DFT results

Calculations on Cu₂FeO₄ (Pm) with r²SCAN+U yield a ΔEf of -0.96 eV/atom.
Calculations on CaTaN₂ (I4₁/amd) with RPA@r²SCAN yield a ΔEf of -1.09 eV/atom. In the lab, CaTaN2 (R-3m) shows a formation enthalpy of -643.7 kJ/mol (powder, high-temperature oxide melt drop solution calorimetry).
With r²SCAN0, we obtain for NdAlO3 (R-3c) a ΔEf of -3.67 eV/atom. When it is measured, the formation enthalpy is -1794.1 kJ/mol, or -3.7189 eV/atom (perovskite, 298 K).
With DFT-HSE06, we obtain for Cu₅CoPd₃Pt (Pmm2) a ΔEf of -0.17 eV/atom.
With PET-OMat-S+D3(BJ) (machine-learned potential), we obtain for NaVN2 (Fd-3m) a ΔEf of -0.57 eV/atom.
Calculations on Pt2InZn (Pmmm) with DFT-HSE06 yield a ΔEf of -0.63 eV/atom.
With r²SCAN+rVV10, we obtain for YMg₃AsP₂ (P2₁/m) a ΔEf of -1.07 eV/atom.
With HSE06+D3, we obtain for orthorhombic K₂SO₄ a ΔEf of -2.06 eV/atom. Measurements on K2SO4 (Pnma) find a formation enthalpy of -342.66 kcal/mol (II, 298 K).